| crystal | space group | case | functional | remark | result | measured |
|---|---|---|---|---|---|---|
| HfZr3W4N4 | I4mm, No. 107 | - | HSE06 hybrid DFT | - | lowest optical phonon at the zone centre (negative if imaginary) 121.4 cm⁻¹ | - |
| Al0.625Ga0.375N/AlN on Al0.625Ga0.375N(0001) | - | - | HSE06 + SOC | this method failed a lab check: barrier for holes | hole barrier from the first layer into the second 0.194 eV | - |
| B4PAs2Sb | Pmm2, No. 25 | +0.5% biaxial strain in the (100) plane | r2SCAN meta-GGA | - | lowest optical phonon at the zone centre (negative if imaginary) 125.5 cm⁻¹; mean lattice thermal conductivity at 300 K 205.9 W/(m K); mean lattice thermal conductivity at 300 K with a single isotope of each element 243.8 W/(m K) | - |
| LaAuTeS | Pbcm, No. 57 | - | r²SCAN+rVV10 | - | energy above hull 59 meV/atom; cohesive energy 4.83 eV/atom; density 8.19 g/cm³; formation energy with spin-orbit coupling -1.418 eV/atom | - |
| CaMg2Bi2 | P-3m1, No. 164 | missing bismuth atom | HSE06 hybrid DFT | - | transition level above valence band (+1/0) 0.80 eV; transition level below conduction band (+1/0) 0.32 eV; transition level above valence band (0/-1) 1.00 eV; transition level below conduction band (0/-1) 0.11 eV | - |
| R-3m Y2C(10-14) on P-4m2 AlInAs2(001) [zincblende (100)] | - | - | r²SCAN+rVV10 | this method failed a lab check: work of separation | work of separation 1.60 J/m² | - |
| epsilon-ferric oxide | - | - | HSE06 hybrid DFT | - | electronic permittivity 5.60; refractive index 2.37; birefringence 0.027; reflectance below the gap 0.165; electronic polarisability 7.72 Å³ per formula unit | Fe2O3 (R-3c): electronic permittivity 7 (single crystal, in the basal plane, infrared reflectivity); Fe2O3 (hematite, R-3c): refractive index 3.22 (at 589 nm), size of the birefringence 0.28 (at 589 nm, uniaxial negative) |
| zinc molybdate | P2/c, No. 13 | - | r2SCAN meta-GGA | - | bulk modulus 148 GPa | - |
| Co3Ni4 | C2/m, No. 12 | - | PBEsol+DMFT | - | calculated band gap 0.0 eV | - |
| Li2PuI6 | P-31m | - | r²SCAN+rVV10 shifted to the HSE06 gap | - | calculated onset above band gap 0.07 eV; onset of direct absorption at 10 per μm 1.80 eV; direct absorption at 589 nm 10 per μm; efficiency of an ideal solar cell 0.5 μm thick by direct absorption 30.7 % | - |
| SrYLiSe3 | Cmcm | - | PET-MAD-S 1.6 (machine-learned potential) | - | lowest optical phonon at the zone centre (negative if imaginary) 45.15 cm⁻¹ | - |
| C6H6AgLiN4 | P21/c, No. 14 | - | r²SCAN+rVV10 | - | field gradient Vzz (Li) 0.088 ×10²¹ V/m²; field gradient's asymmetry (Li) 0.44; quadrupole coupling size (Li) 0.085 MHz; highest NQR line (Li) 0.044 MHz; field gradient Vzz (Ag) -33.5 ×10²¹ V/m²; field gradient's asymmetry (Ag) 0.11 | - |
| InGa3AlSb5 | R3m, No. 160 | +2% biaxial strain in the (0001) plane | vdW-DF-cx | - | energy relative to the unstrained cell 7.141 meV/atom; mean in-plane stress, positive in tension 1.846 GPa | - |
| Cd5Hg2ZnS8 | P1, No. 1 | neutral mercury antisite on the cadmium site (site 4 of 5), 32-atom cell, from the pure elements | vdW-DF-cx | doubtful: it includes the strain energy of another functional's geometry | formation energy 0.7 eV | - |
| SrLaAg2 | Fm-3m | - | r2SCAN meta-GGA | - | bulk modulus 45 GPa | - |
| Pd2Cu2Zn3 | C2/m, No. 12 | - | r2SCAN meta-GGA | - | reflectance (450 nm) 55 %; reflectance (550 nm) 69 %; reflectance (633 nm) 76 %; reflectance (650 nm) 76 % | - |
| Sc8C5 | C2/m | - | r2SCAN meta-GGA | - | interband ε2 (3 eV) 8.1; interband ε2 (5 eV) 6.0 | - |
| Bi2HgNpO8 | Cmmm, No. 65 | - | r2SCAN meta-GGA | - | formation energy -1.5 eV per atom | - |
| Ba7Ga10 | R-3m, No. 166 | - | r2SCAN meta-GGA | - | calculated band gap 0.0 eV | - |
| NbRuTe4 | Pmn21 | - | r²SCAN+rVV10 | - | resistivity times mean free path along worst axis 129 ×10⁻¹⁶ Ω m² | - |
| ν-samarium borate | - | substitutional zirconium impurity at the samarium site, site 2i at 0.44 0.22 0.81 | r²SCAN with HSE06 band edges | - | unpaired electrons outside 4f shells (charge +1) 0.00; unpaired electrons outside 4f shells (charge 0) 1; unpaired electrons outside 4f shells (charge -1) 0.00; unpaired electrons outside 4f shells (charge -2) 1; unpaired electrons outside 4f shells (charge -3) 0.00 | - |
| Y2NiAl8 | P4/mmm, No. 123 | neutral nickel antisite on the aluminum site (site 3 of 3), 33-atom cell | HSE06 hybrid DFT | - | density of states within about 0.4 eV of the Fermi level 0.260 states/eV per atom | - |
| BiCoTeO6 | P-31c, No. 163 | - | r²SCAN+U | - | rms displacement along one axis at 0 K (Bi) 0.031 Å; rms displacement along one axis at 0 K (Co) 0.034 Å; rms displacement along one axis at 0 K (Te) 0.028 Å; rms displacement along one axis at 0 K (O) 0.054 Å | - |
| Zr4RhCu | Cmmm, No. 65 | - | HSE06 hybrid DFT | - | density of states within about 0.2 eV of the Fermi level 0.438 states/eV per atom; shear modulus (Hill average) 54.82 GPa; Young's modulus (Hill average) 144.2 GPa; Poisson's ratio (Hill average) 0.315; longitudinal speed of sound in a polycrystal 5.155 km/s; transverse speed of sound in a polycrystal 2.679 km/s | - |
| tetragonal AlGaAs2(112) [zincblende (110)]/rhombohedral CdCN2(11-20) heterointerface | - | - | r²SCAN+rVV10 with HSE06 band edges | - | valence offset (film less substrate) 1.38 eV; conduction offset (film less substrate) -0.47 eV | - |
| Ca6Sn2Ge | P-62m, No. 189 | - | r2SCAN meta-GGA | - | bulk over shear modulus 1.44; longitudinal sound speed 4.69 km/s; transverse sound speed 2.81 km/s; mean sound speed 3.11 km/s; Debye temperature 296 K; minimum lattice thermal conductivity 0.58 W/(m K) | - |
| antimony trioxide | P21/m, No. 11 | at 4 GPa | rev-vdW-DF2 | - | volume 16 Å³ per atom | Sb2O3 (Fd-3m) at ambient pressure: volume 17.17 Å³/atom (diffraction) |
| MgIr2In | P4/mmm | - | r²SCAN+SOC | - | density of states within about 0.4 eV of the Fermi level 0.369 states/eV per atom | - |
| Cu2NiO3 | Pmmn, No. 59 | (001)-oriented surface, terminated by Ni over O and 2 Cu, from the bulk band edges | HSE06 hybrid DFT | - | surface electron affinity 1.6 eV | - |
| ordered Cd0.75Zn0.25Te | I-42m, No. 121 | - | HSE06 + SOC | - | undoped conductivity over relaxation time (a, 900 K) 0.00057 ×10¹⁸ per Ω m s; undoped conductivity over relaxation time (c, 900 K) 0.00057 ×10¹⁸ per Ω m s | - |
| ZrO2 | Pbcn | no spin | r²SCAN+U | - | calculated least direct gap 4.85 eV | ZrO2 (monoclinic, P21/c): smallest direct gap 5.3 eV (electron energy loss spectroscopy) |
| MgTa2Ru3 | P4/mmm, No. 123 | - | r2SCAN meta-GGA | - | plasma frequency 2.44 eV; rms Fermi velocity 4.75 ×10⁵ m/s; resistivity times mean free path 45.8 ×10⁻¹⁶ Ω m²; lowest plasma frequency 1.08 eV; highest plasma frequency 2.89 eV; resistivity times mean free path along best axis 33.1 ×10⁻¹⁶ Ω m² | - |